At the optB88-vdW level, Cl3FK2V (#71) (AFM, alternating (001) planes) shows an atomic volume of 22.9 Å^3/atom.
At the PET-OMat-S (machine-learned potential) level, B20 cobalt monosilicide (#198) (+1.2% strain applied along the [110] axis) shows an atomic volume of 10.9 Å^3/atom.
At the r2SCAN+U level, CoLa2NiO6 (#148) shows an atomic volume of 11.4 Å^3/atom.
At the PBEsol level, Sr3Mg2As4 (C2/m) shows an atomic volume of 25.9 Å^3/atom.
At the PBEsol level, CrHf2N (#166) shows an atomic volume of 14.5 Å^3/atom.
According to BLYP, c-zirconium(IV) nitride has an atomic volume of 11.8 Å^3/atom. In the lab, it shows a volume of 10.94 Å³/atom (diffraction).
According to LDA, As4GeHg2Sn (#82) has an atomic volume of 26.1 Å^3/atom.
At the PBEsol level, Ge3Y4 (#220) (under 1.5 GPa pressure) shows an atomic volume of 23.4 Å^3/atom.
At the r2SCAN+SOC level, Co2PdSn4 (#166) ((0001) plane strained biaxially by +1.5%) shows an atomic volume of 19.1 Å^3/atom.
At the r2SCAN+rVV10 level, La2CoTiS5 (P21/m) shows an atomic volume of 20.1 Å^3/atom.
At the vdW-DF3-opt1 level, CdPd7 (#225) shows an atomic volume of 15.2 Å^3/atom.
At the MACE-MPA-0 (machine-learned potential) level, B2 TiRu (Pm-3m) (-0.75% uniaxial strain along [111]) shows an atomic volume of 14.5 Å^3/atom. When unstrained TiRu (Pm-3m) is measured, the volume is 14.42 Å³/atom (diffraction).
According to r²SCAN, Mn7P4 (#187) has an atomic volume of 12.6 Å^3/atom.
At the PET-MAD-S 1.6 (machine-learned potential) level, MoN4Zr4 (#87) ((001) plane strained biaxially by -0.75%) shows an atomic volume of 12.7 Å^3/atom.
At the HSE06+D3 level, Na2PdSe2 (Cmc21) shows an atomic volume of 20.8 Å^3/atom.
At the PBEsol level, Ge2IrPt5Si (#38) shows an atomic volume of 15.0 Å^3/atom.